formula  symmetry  system  functional  result  experiment
Al4CuNiTa4  Amm2  -  PBEsol+DMFT  electronic heat capacity coefficient γ 14.06 mJ/(mol K²)  -
AgAl3La2  Fmmm  -  DFT-r2SCAN  energy above hull 42 meV/atom; cohesive energy 4.03 eV/atom; states at Fermi level 0.76 per eV per atom; unenhanced Sommerfeld coefficient 10.74 mJ/(mol K²); density 5.14 g/cm³  -
VZrCrRu  P4mm  on the lattice of TaZrCrRu  PBEsol+DMFT  electronic heat capacity coefficient γ 15.384 mJ/(mol K²)  -
WTe2  P-6m2  -  r²SCAN+rVV10  isochoric heat capacity (50 K) 25.8 J/(mol K); isochoric heat capacity (100 K) 51.9 J/(mol K); isochoric heat capacity (200 K) 67.5 J/(mol K); isochoric heat capacity (298 K) 71.4 J/(mol K); isochoric heat capacity (600 K) 74.1 J/(mol K); isochoric heat capacity (1000 K) 74.4 J/(mol K)  -
Al7C3N3  P63mc  -  DFT-r2SCAN  vibrational entropy (50 K) 3 J/(mol K); vibrational entropy (100 K) 18 J/(mol K); vibrational entropy (200 K) 81 J/(mol K); vibrational entropy (298 K) 151 J/(mol K); vibrational entropy (600 K) 328 J/(mol K); vibrational entropy (1000 K) 480 J/(mol K)  -
CoMo2W2  Cm  (010) surface plane, t_film = 7.8 Å  PBEsol+DMFT  electronic heat capacity coefficient γ 30.940 mJ/(mol K²)  -
IrNi2Te6  C2/m  -  r²SCAN+rVV10  energy above hull 3 meV/atom; cohesive energy 3.88 eV/atom; states at Fermi level 0.32 per eV per atom; unenhanced Sommerfeld coefficient 6.84 mJ/(mol K²); density 8.50 g/cm³; formation energy with spin-orbit coupling -0.269 eV/atom  -
AlBi2MgO6  P21/c  -  DFT-r2SCAN  energy above hull 92 meV/atom; cohesive energy 4.69 eV/atom; states at Fermi level 0.40 per eV per atom; unenhanced Sommerfeld coefficient 9.4 mJ/(mol K²); density 8.25 g/cm³; formation energy with spin-orbit coupling -1.903 eV/atom  -
PbSe2Ta  P-6m2  -  DFT-r2SCAN  energy above hull 73 meV/atom; cohesive energy 4.65 eV/atom; states at Fermi level 0.38 per eV per atom; unenhanced Sommerfeld coefficient 3.52 mJ/(mol K²); density 9.68 g/cm³; formation energy with spin-orbit coupling -0.692 eV/atom  Sommerfeld coefficient = 5.96 mJ/(mol K²) (from the heat capacity, on a single crystal)
Ni2Pd  I4/mmm  -  DFT-r2SCAN  energy above hull 47 meV/atom; cohesive energy 4.43 eV/atom; states at Fermi level 1.00 per eV per atom; unenhanced Sommerfeld coefficient 7.05 mJ/(mol K²); density 10.22 g/cm³  -
C15 HfFe2  Fd-3m  -  DFT-r2SCAN  energy above hull 0.0 meV/atom; cohesive energy 5.49 eV/atom; states at Fermi level 0.47 per eV per atom; unenhanced Sommerfeld coefficient 3.33 mJ/(mol K²); density 11.09 g/cm³; formation energy with spin-orbit coupling -0.261 eV/atom  -
MgN2Nb  I41/amd  -  DFT-r2SCAN  energy above hull 63 meV/atom; cohesive energy 5.68 eV/atom; states at Fermi level 0.22 per eV per atom; unenhanced Sommerfeld coefficient 2.08 mJ/(mol K²); density 5.89 g/cm³  -
IrBiTe  P213  -  DFT-PBEsol  lowest optical phonon at the zone centre (negative if imaginary) 73.92 cm⁻¹; mean linear thermal expansion coefficient at 300 K 7.162 10⁻⁶/K; mean Grüneisen parameter at 300 K 1.566; heat capacity at constant pressure at 300 K 72.81 J/(mol K); entropy at 298.15 K 114.15 J/(mol K)  -
EuOsO4  P-1  -  DFT-r2SCAN  energy above hull 0.0 meV/atom; cohesive energy 5.67 eV/atom; states at Fermi level 0.46 per eV per atom; unenhanced Sommerfeld coefficient 6.54 mJ/(mol K²); density 8.85 g/cm³  -
AuCdNNi2  P4/mmm  -  PBEsol+DMFT  electronic heat capacity coefficient γ 14.190 mJ/(mol K²)  -
O4Ti2Zn  Cmcm  at the lattice parameters of ZnAl2O4  PBEsol+DMFT  electronic heat capacity coefficient γ 6.251 mJ/(mol K²)  -
Cr2Mn3O12Si3 garnet  -  -  harmonic phonons (r²SCAN+U, with PBEsol+U's Born charges)  vibrational entropy at 298 K by r2SCAN+U 316 J/(mol K); harmonic heat capacity at 298 K by r2SCAN+U 344 J/(mol K); lowest phonon among the waves that double the cell (negative if imaginary) by r2SCAN+U 75 cm⁻¹; ratio of the lowest phonon gap's upper edge to its lower (1 if there is no gap) by r2SCAN+U 1.26; highest phonon at Γ without the LO shift by r2SCAN+U 1013 cm⁻¹; most imaginary phonon (negative, or 0 if there is none) by r2SCAN+U 0 cm⁻¹  -
ordered Ge0.5Si0.5SSe  C2  -  DFT-r2SCAN  lowest optical phonon at the zone centre (negative if imaginary) 65.15 cm⁻¹; mean linear thermal expansion coefficient at 300 K 10.62 10⁻⁶/K; mean Grüneisen parameter at 300 K 0.506; heat capacity at constant pressure at 300 K 66.21 J/(mol K); entropy at 298.15 K 90.93 J/(mol K)  -
Al2CuSc4Zn  R-3m  -  DFT-r2SCAN  energy above hull 30 meV/atom; cohesive energy 3.98 eV/atom; states at Fermi level 0.65 per eV per atom; unenhanced Sommerfeld coefficient 12.32 mJ/(mol K²); density 4.02 g/cm³  -
CaCo4Cu3O12  Im-3  -  r²SCAN+U  states at Fermi level 0.39 per eV per atom; unenhanced Sommerfeld coefficient 18.2 mJ/(mol K²); density 6.14 g/cm³  -
Li3MoSe3F3  R3  -  PBEsol+DMFT  electronic heat capacity coefficient γ 2.37 mJ/(mol K²)  -
Ni4BP  P4/mmm  -  DFT-r2SCAN  energy above hull 58 meV/atom; cohesive energy 5.07 eV/atom; states at Fermi level 0.49 per eV per atom; unenhanced Sommerfeld coefficient 6.90 mJ/(mol K²); density 7.29 g/cm³  -
WFe4Ni  F-43m  -  DFT-r2SCAN  energy above hull 248 meV/atom; cohesive energy 5.01 eV/atom; states at Fermi level 0.87 per eV per atom; unenhanced Sommerfeld coefficient 12.30 mJ/(mol K²); density 10.8 g/cm³; formation energy with spin-orbit coupling 0.205 eV/atom  -
B2BeO4  Pc  -  r²SCAN, harmonic, at constant volume  harmonic heat capacity at 298 K by r2SCAN 78.4 J/(mol K)  -
Ir2PdTi  P4/mmm  -  DFT-r2SCAN  energy above hull 81 meV/atom; cohesive energy 6.42 eV/atom; states at Fermi level 0.49 per eV per atom; unenhanced Sommerfeld coefficient 4.60 mJ/(mol K²); density 15.57 g/cm³; formation energy with spin-orbit coupling -0.660 eV/atom  -
NbBO4  I-4  -  r²SCAN, harmonic, at constant volume  harmonic heat capacity at 298 K by r2SCAN 94.2 J/(mol K)  -
AlB3P2Sb2  Cmm2  -  PET-OMAD-S (machine-learned potential)  lowest optical phonon at the zone centre (negative if imaginary) 104.4 cm⁻¹; mean linear thermal expansion coefficient at 300 K 4.130 10⁻⁶/K; mean Grüneisen parameter at 300 K 0.656; heat capacity at constant pressure at 300 K 152.96 J/(mol K); entropy at 298.15 K 155.04 J/(mol K)  -
MnSiY  P4/nmm  -  DFT-r2SCAN  energy above hull 0.0 meV/atom; cohesive energy 4.68 eV/atom; states at Fermi level 0.38 per eV per atom; unenhanced Sommerfeld coefficient 2.70 mJ/(mol K²); density 4.93 g/cm³  -
CaIrMg4  Pmma  -  DFT-r2SCAN  energy above hull 20 meV/atom; cohesive energy 2.94 eV/atom; states at Fermi level 0.49 per eV per atom; unenhanced Sommerfeld coefficient 6.96 mJ/(mol K²); density 3.95 g/cm³; formation energy with spin-orbit coupling -0.257 eV/atom  -
anti-Ruddlesden–Popper As2Ca4O  -  -  PET-OMAD-S (machine-learned potential)  entropy at 298.15 K 229.53 J/(mol K)  -
Ti6CTe  R-3m  -  DFT-r2SCAN  energy above hull 90 meV/atom; cohesive energy 5.16 eV/atom; states at Fermi level 0.65 per eV per atom; unenhanced Sommerfeld coefficient 12.32 mJ/(mol K²); density 5.41 g/cm³; formation energy with spin-orbit coupling -0.410 eV/atom  -
Ca2CrO6Rh  P21/c  -  r²SCAN+U  energy above hull 43 meV/atom; states at Fermi level 0.38 per eV per atom; unenhanced Sommerfeld coefficient 8.9 mJ/(mol K²); density 5.04 g/cm³  -